Computed values

a-Se-Ge-Ga (40 at.% Ge and 11 at.% Ga, balance Se) / r²SCAN+rVV10 (remark: a learned potential made the glass; this method failed its lab check; its conductivities tend to be low) / thermal conductivity at 600 K from Allen-Feldman theory: 0.221 W/mK
half-Heusler TaCoSn (space group F-43m, #216), nitrogen substitutional on tin, growth conditions most conducive to defect formation / r²SCAN with HSE06 band edges / E_form (EF at midgap): 6.14 eV
Sn3Si5 (space group P3m1, #156) / LAK (remark: doubtful) / density of states N(E) averaged over approximately EF ± 0.4 eV: 0.145 states/eV per atom
TcI4 (space group P2/c) / r²SCAN+rVV10 / paramagnetic Curie temperature θp: -179 K
SrCuGa (space group P2_13, #198) / r²SCAN / main component Vzz of the EFG tensor at Sr: -1.03 ×10²¹ V/m² / EFG asymmetry parameter η at the Sr site: 0.00 / modulus of the strontium nuclear quadrupole coupling e²Qq/h: 7.58 MHz / highest NQR transition frequency for Sr: 1.26 MHz / main component Vzz of the EFG tensor at Cu: 4.91 ×10²¹ V/m² / EFG asymmetry parameter η at the Cu site: 0.00
PdRh3Se8 (space group C2/m, #12) / r²SCAN+rVV10 / real part of the dielectric function at 633 nm: 1.4 / imaginary relative permittivity (2nk) at 633 nm: 19
pyrochlore Lu2V2O7, (331) slab, O termination above O, 2 Lu (out of Lu3VO4) and O / r²SCAN / WF: 4.56 eV
Pnma TiSi(210) on I41/a HfGeO4(001) / r²SCAN+rVV10 with HSE06 band edges (remark: this method failed a lab check: a barrier's change between two metals on one substrate) / φBn: 1.49 eV / φBp: 4.76 eV
EuGeF6 (space group Fm-3m, #225) / r²SCAN / shear modulus G: 21.0 GPa / E: 56.2 GPa / ν: 0.34 / density: 3.75 g/cm3 / modulus of hydrostatic compression: 57.5 GPa / universal elastic anisotropy (AU): 11
Ni6SnTe2 (space group I4mm, #107) / r²SCAN / average volume per atom: 15.1 Å3/atom
AgIn2AsTe2 (space group I-4m2, #119), electron transport / r²SCAN + spin-orbit coupling (remark: The undoped crystal's own electrons and holes change the coefficient by 10 μV/K or more up to 10¹⁸ per cm³ at 600 K and up to 10¹⁹ at 900 K, and the second set's often at heavier doping and lower temperature too. Those values hang on the gap, and on giving electrons and holes the same relaxation time. r2SCAN usually makes a gap too narrow. HSE06 gives these bands a gap of 0.34 eV) / Seebeck coefficient at room temperature and a carrier concentration of 1e+18 cm⁻³: -91 μV K⁻¹ / Seebeck coefficient at room temperature and a carrier concentration of 1e+19 cm⁻³: -43 μV K⁻¹
Y2V3O9 (space group P21) / r²SCAN+U / elastic constant C11: 268 GPa / elastic constant C12: 117 GPa / elastic constant C13: 115 GPa / elastic constant C22: 260 GPa / elastic constant C23: 102 GPa / elastic constant C33: 260 GPa
InCuTiCl6 (space group P312, #149) / HSE06 / average volume per atom: 27.5 Å3/atom
Ba4Te3Se (space group Cmmm, #65), 300 K / r²SCAN+rVV10 / single-grain lattice thermal conductivity κl (a axis, 100 nm grain): 3.4 W/mK / κL ∥ b (within one 100 nm grain): 3.0 W/mK / intragrain lattice thermal conductivity along c for a grain size of 100 nm: 3.5 W/mK
TlCuPaS3 (space group Cmcm, #63) / r²SCAN / calculated minimum direct energy gap: 0.67 eV / calculated band gap including spin-orbit coupling: 0.35 eV
TaZrSe2 (space group P63/mmc) / AM05 / density of states N(E) averaged over approximately EF ± 0.2 eV: 0.949 states/eV per atom
MgNiPdIn (space group F-43m, #216) / r²SCAN / shear modulus G: 35.6 GPa / E: 97.4 GPa / ν: 0.37 / density: 8.12 g/cm3 / modulus of hydrostatic compression: 122 GPa / universal elastic anisotropy (AU): 5.5
MgZn2O3 (space group P-3m1) / LAK / calculated direct band gap: 2.858 eV; vs experiment: MgZn2O3 (alloy, P63mc): band gap 3.99 eV (film, optical transmission)
Zr3N4 (space group Pnma) / strained cells' stresses (r²SCAN) / longitudinal elastic constant supplied to AMSET: 334 GPa
BaMoPO6 (space group P312) / HSE06 (remark: not the ground state) / calculated band-gap energy: 2.25 eV
Y3BiS2 (space group P-3m1, #164) / r²SCAN / average volume per atom: 24.2 Å3/atom
La2B8O15 (space group P2/c) / an estimate of Ce³⁺'s light (r²SCAN+U ΔSCF and a learned potential's force constants, scaled to measurement) / predicted energy of the 5d–4f luminescence of Ce³⁺: 3.59 eV
edgarbaileyite (Hg6Si2O7), chlorine substitutional on oxygen, 8j site at (0.19, 0.18, 0.26) / r²SCAN with HSE06 band edges / (+1/−1) thermodynamic transition level above the valence band edge: 1.79 eV / (+1/−1) thermodynamic transition level below the conduction band edge: 0.57 eV
CsCd4Bi3 (space group P4/mmm, #123) / optB86b-vdW (remark: doubtful) / density of states N(E) averaged over approximately EF ± 0.2 eV: 0.172 states/eV per atom
NaYbP2S6 (space group P-1, #2) / PBEsol / formation energy per atom: -0.83 eV/atom
Mn3CoP4 (space group Pm) / r²SCAN / elastic constant C44: 116 GPa / elastic constant C55: 148 GPa / elastic constant C66: 138 GPa / elastic constant C15: 10.9 GPa / elastic constant C25: 11.2 GPa / elastic constant C35: 2.4 GPa
Sr3ScHf2O9 (space group P-3m1) / r²SCAN / MFA critical temperature Tc: 112 K / paramagnetic Curie temperature θp: 112 K / magnon bandwidth: 774 meV
NbPtGe (space group Pnma, #62) / r²SCAN with the coupling to phonons / γ (r2SCAN): 8.37 mJ/(mol K²)
Sr2Mg(OH)6 (space group P2_1/c, #14) / r²SCAN / electron effective mass mn* (density of states): 0.44 mₑ / electron effective density of states (Nc) at room temperature: 7.4e+18 cm⁻³ / gap to the next-higher conduction band: 1.92 eV / hole mass: 5.1 mₑ / density-of-states mass md* for holes: 5.5 mₑ / Nv at room temperature: 3.2e+20 cm⁻³
La2Ru3B5 (space group C2) / r²SCAN / bulk modulus: 158 GPa
Na6Cd7S10 (space group Cm) / r²SCAN+rVV10 / average volume per atom: 23.2 Å3/atom
LiMg3Ga3 (space group C2/m, #12) / r²SCAN / formation energy per atom: -0.17 eV/atom